r2SCAN meta-GGA run on CdGe2MnNa (P21/m, No. 11) finished: largest atomic moment = 3.81 μB, magnetisation = 0.00 T, size of the spin polarisation at Fermi level = 0.0 %, lead of parallel spins over the best other order = -116 meV per magnetic atom
HSE06 hybrid DFT run on samarium orthoantimonate (P21/c, No. 14) (remark: 4f levels left out) finished: calculated band gap = 4.24 eV
r2SCAN+rVV10 run on trititanium pentoxide (C2/m, No. 12) finished: volume = 10.6 Å³ per atom [experiment: Ti3O5 (Cmcm): volume = 10.77 Å³/atom (diffraction)]
GGA-PBE run on monoclinic europium(II) iodide finished: largest atomic moment = 6.92 μB, magnetisation = 0.63 T, lead of parallel spins over the best other order = 1 meV per magnetic atom
GGA-PBEsol run on zinc-blende CdS (F-43m) finished: bulk modulus = 61 GPa [experiment: CdS (P63mc): bulk modulus = 62 GPa]
HSE06 hybrid DFT run on LiNbN2 (C2/c) finished: calculated least direct gap = 1.56 eV
r2SCAN meta-GGA run on calcite calcium carbonate (R-3c, No. 167) finished: hole mass (harmonic mean over directions) = 2.634 m_e
GGA-PBE run on Cs2Au2Hg (I4/mmm) finished: density = 5.50 g/cm³, energy above competing phases = 64 meV/atom, cohesive energy = 1.77 eV/atom
SevenNet-l3i5 (machine-learned potential) run on ordered Mg0.75Cd0.25S (P-6m2, No. 187) finished: volume = 22.3 Å³ per atom
anisotropic Eliashberg theory in PBEsol run on ILa2Se (R-3m, No. 166) finished: superconducting temperature by anisotropic Eliashberg theory = 1.1 K
GGA-PBEsol run on Lu (P63/mmc), +3% biaxial strain in the (0001) plane, other dimensions held (remark: without LO-TO splitting) finished: highest zone-center phonon frequency = 124 cm⁻¹
GGA-PBE run on Mg3ZnO4 (Pm-3m), -3% biaxial strain in the (001) plane (remark: doubtful) finished: hole mass (harmonic mean over directions) = 0.864 m_e